{"compound": "CuPdZn2", "space_group": "No. 123", "method": "r²SCAN", "cell volume per atom [A^3/atom]": 13.2}
{"compound": "B2Be2O5", "space_group": "No. 5", "method": "r²SCAN", "cell volume per atom [A^3/atom]": 7.0}
{"compound": "BiGeO6Sb", "space_group": "No. 149", "method": "r²SCAN", "highest phonon frequency ω_max [cm-1]": 709, "highest LO phonon frequency at Γ [cm-1]": 709, "centroid of the phonon DOS [cm-1]": 372, "Debye temperature θD from the average phonon frequency [K]": 714, "widest gap in the phonon density of states [cm-1]": 0, "zero-point vibrational energy [meV/atom]": 69.2}
{"compound": "Ca3N6Th2U", "space_group": "No. 12", "method": "r²SCAN", "DOS at the Fermi level (SOC included) [per eV per atom]": 0.36}
{"compound": "LaMn2P4Ru2Y", "space_group": "No. 21", "method": "HSE06", "cell volume per atom [A^3/atom]": 15.5}
{"compound": "CuF5PdRb", "space_group": "No. 62", "method": "HSE06", "computed minimum direct energy gap [eV]": 3.05}
{"compound": "Ba4Ca3Mg", "space_group": "No. 123", "method": "r²SCAN", "cell volume per atom [A^3/atom]": 51.5}
{"compound": "Al2O7V2", "space_group": "No. 15", "method": "r2SCAN+U", "bulk modulus [GPa]": 137}
{"compound": "Ag12Au7IrZn8", "space_group": "No. 160", "method": "r²SCAN", "bulk modulus [GPa]": 118}
{"compound": "C12H13N3S", "space_group": "No. 2", "method": "r2SCAN+rVV10", "second-order elastic constant C44 [GPa]": 1.1, "second-order elastic constant C55 [GPa]": 4.9, "second-order elastic constant C66 [GPa]": 2.3, "second-order elastic constant C14 [GPa]": -0.2, "second-order elastic constant C15 [GPa]": -1.6, "second-order elastic constant C16 [GPa]": 1.2}
{"compound": "BaCe2ZnS5", "space_group": "I4/mcm", "method": "r²SCAN", "valence band effective density of states Nv at room temperature [cm^-3]": 5.7e+20, "energy separation to the next valence band of the same spin [eV]": 0.00, "energy separation between the spin-up and spin-down valence-band maxima [eV]": 1.11}
{"compound": "IrRh", "space_group": "No. 166", "method": "r²SCAN", "cell volume per atom [A^3/atom]": 13.9}
{"compound": "La2O4Pd", "space_group": "No. 130", "method": "r²SCAN", "remark": "without LO-TO splitting", "ω_max(Γ) [cm-1]": 542}
{"compound": "Na3VO4·3H2O", "space_group": "No. 146", "method": "r²SCAN", "remark": "signs depend on the cell's orientation", "piezoelectric strain constant d11 [pC/N]": -1.3, "piezoelectric strain constant d14 [pC/N]": 5.0, "piezoelectric strain constant d15 [pC/N]": -10.8, "piezoelectric strain constant d22 [pC/N]": -6.6, "piezoelectric strain constant d31 [pC/N]": -2.6, "piezoelectric strain constant d33 [pC/N]": -3.0}
{"compound": "Cd5HgSe6", "space_group": "No. 8", "system": "As on the Se site (site 4 of 6), substituted fraction x = 1/18", "method": "r2SCAN+rVV10", "remark": "doubtful: it includes the strain energy of another functional's geometry", "substitution energy [eV]": 2.21}
{"compound": "Cu2O4W", "space_group": "No. 2", "method": "HSE06", "computed band gap [eV]": 2.35, "experimental value": "Cu2O4W (P1): band gap 1.97 eV (powder, diffuse reflectance)"}
{"compound": "Ir3MoRu3Ti", "space_group": "No. 99", "method": "PET-OMat-S (machine-learned potential)", "ΔEf [eV/atom]": -0.32}
{"compound": "FeCr2Te4", "space_group": "C2/m", "system": "neutral Te vacancy, site 4i at 0.13 0 0.46, Te-rich", "method": "r²SCAN", "defect formation energy without geometry optimisation [eV]": 2.15, "total moment difference (final − initial) [μB]": 1}
{"compound": "BaCl4HgMn", "space_group": "No. 11", "method": "r2SCAN+U+rVV10", "average Bader volume of Ba [Å3]": 26.6, "average Bader volume of Hg [Å3]": 39.9, "average Bader volume of Mn [Å3]": 12.9, "average Bader volume of Cl [Å3]": 31.8}
{"compound": "Hf2Mn3Ni", "space_group": "R-3m", "method": "r²SCAN", "total magnetic moment per atom [μ_B/atom]": 1.29}
{"compound": "CuAu-ordered AsGa2P", "system": "P antisite on the As site, under the most favorable growth conditions for the defect", "method": "r2SCAN with HSE06 band edges", "formation energy with the Fermi level at midgap [eV]": -0.05}
{"compound": "Ca2BiO2(AsO4)", "space_group": "Cmc21", "system": "Sn on Bi's site", "method": "r2SCAN with HSE06 band edges", "full width at half maximum of the emission band at room temperature for hole capture at charge -1 [eV]": 0.63}
{"compound": "AsKMn", "space_group": "No. 129", "method": "r2SCAN+rVV10", "second-order elastic constant C11 [GPa]": 82.4, "second-order elastic constant C12 [GPa]": 5.9, "second-order elastic constant C13 [GPa]": 19.0, "second-order elastic constant C33 [GPa]": 46.8, "second-order elastic constant C44 [GPa]": 14.4, "second-order elastic constant C66 [GPa]": 32.1}
{"compound": "BiPd2SbSc2", "space_group": "No. 6", "method": "r²SCAN", "Bi 6p PDOS per atom integrated over occupied states": 3.8, "band center ε_6p − E_VBM of occupied Bi states [eV]": -3.34, "Sb 5s PDOS per atom integrated over occupied states": 1.6, "band center ε_5s − E_VBM of occupied Sb states [eV]": -10.29, "Sb 5p PDOS per atom integrated over occupied states": 3.9, "band center ε_5p − E_VBM of occupied Sb states [eV]": -3.53}
{"compound": "BeGaAlTe4", "space_group": "I-4", "system": "+1.6% biaxial strain in the (001) plane", "method": "HSE06", "computed band gap [eV]": 1.81}
{"compound": "perovskite-type CdGeO3", "method": "r²SCAN", "cell volume per atom [A^3/atom]": 10.3, "experimental value": "CdGeO3 (C2/c): volume 12.98 Å³/atom (diffraction)"}
{"compound": "As2BaNbRh", "space_group": "No. 119", "method": "PBEsol", "remark": "without LO-TO splitting", "ω_max(Γ) [cm-1]": 262}
{"compound": "Al4Ge2RhY2(0 0 1) surface", "space_group": "No. 139", "system": "9.8 Å slab", "method": "HSE06", "DOS near EF (about ±0.2 eV) [states/eV per atom]": 0.539}
{"compound": "Hg6S2Te3Se", "space_group": "P1", "method": "PET-MAD-S 1.6 (machine-learned potential)", "ΔEf [eV/atom]": -0.21}
{"compound": "BBrMg2N2", "space_group": "No. 15", "system": "p-type carriers", "method": "HSE06 + spin-orbit coupling", "Seebeck coefficient α for a doping density of 1e+18/cm³ at room temperature [μV/K]": 658, "Seebeck coefficient α for a doping density of 1e+19/cm³ at room temperature [μV/K]": 461, "Seebeck coefficient α for a doping density of 1e+20/cm³ at room temperature [μV/K]": 267, "Seebeck coefficient α for a doping density of 1e+21/cm³ at room temperature [μV/K]": 101}
{"compound": "Ni3Pt2(1 1 0) surface", "space_group": "No. 139", "system": "5.7 Å slab", "method": "r²SCAN", "DOS near EF (about ±0.2 eV) [states/eV per atom]": 1.032, "spin polarisation of the electronic states near the Fermi level [%]": -57.01, "largest local magnetic moment (spin contribution) [μB]": 1.060}
{"compound": "Ag3GaZn2", "space_group": "No. 63", "method": "r²SCAN", "Ag 4d PDOS per atom integrated over occupied states": 9.8, "Ag 4d-band center vs. EF (occupied states) [eV]": -5.34, "Zn 3d PDOS per atom integrated over occupied states": 10, "Zn 3d-band center vs. EF (occupied states) [eV]": -8.01, "Ga 4s PDOS per atom integrated over occupied states": 1.5, "Ga 4s-band center vs. EF (occupied states) [eV]": -6.75}